Y₂Ni₂Sn [Immm, No. 71] was studied in r²SCAN, where its cell volume per atom equals 20 Å³/atom.
CO₂-III [Cmce, No. 64] (biaxial ε∥ = +2.25%, (010) plane) was studied in r²SCAN+D4, where its cell volume per atom equals 14 Å³/atom. In the lab, unstrained CO2 (Pa-3) shows a volume of 14.82 Å³/atom (150 K, diffraction).
Pd₂Pt₅Zn [I4/mmm, No. 139] was studied in r²SCAN, where its cell volume per atom equals 15 Å³/atom.
Within PET-MAD-S 1.6+D3(BJ) (machine-learned potential), C₄H₆N₂S₃ [P2₁/c, No. 14] is found to have a cell volume per atom of 12 Å³/atom. Measurements on it find a volume of 12.83 Å³/atom (295 K, diffraction).